Researchers measured RuBr3 (Pmmn, Z = 4, 293 K, X-ray diffraction) and found that its volume of the unit cell is 429.6 Å³. When Y2Al9Co3 (Cmcm, Z = 4, diffraction) is measured, the volume of the unit cell is 886.3 Å³. When SiNi2 (Pnma, 12 atoms per cell, diffraction) is measured, the volume of the unit cell is 130.5 Å³. When Sm4Au2O9 (Pbcn, Z = 4, diffraction) is measured, the volume of the unit cell is 848.7 Å³. Researchers measured CsEuBr3 (Pnma, 20 atoms per cell, 299 K, diffraction) and found that its volume of the unit cell is 806.5 Å³. Researchers measured PbO (Pbcm, Z = 32, diffraction) and found that its volume of the unit cell is 1258 Å³. When ThV2O7 (Pna21, 80 atoms per cell, 293 K, diffraction) is measured, the volume of the unit cell is 1139 Å³. When Rb2TaCl6 (cubic K2PtCl6-type, Fm-3m, 36 atoms per cell, 300 K, powder XRD) is measured, the volume of the unit cell is 1021 Å³. When KHCO3 (P21/c, 24 atoms per cell, diffraction) is measured, the volume of the unit cell is 307.1 Å³. Researchers measured EuNi2Ge2 (ThCr2Si2-type tetragonal, I4/mmm, Z = 2, 300 K, quoted from earlier experiment) and found that its volume of the unit cell is 174.3 Å³. Researchers measured Bi (trigonal, hexagonal axes, R-3m, hexagonal axes, 6 atoms per cell) and found that its volume of the unit cell is 211 Å³. When Dy6FeSb2 (Fe2P type, P-62m, Z = 1, powder XRD) is measured, the volume of the unit cell is 239.3 Å³. When CuAs7PS7Br (P21/c, Z = 4, 123 K, diffraction) is measured, the volume of the unit cell is 1747 Å³. Researchers measured PBr2N (Pnma, Z = 12, diffraction) and found that its volume of the unit cell is 1280 Å³. Researchers measured TiIN (Pmmn, Z = 2, diffraction) and found that its volume of the unit cell is 124.1 Å³. Researchers measured Ca4GdB3O10 (Cm, 36 atoms per cell, diffraction) and found that its volume of the unit cell is 449.7 Å³.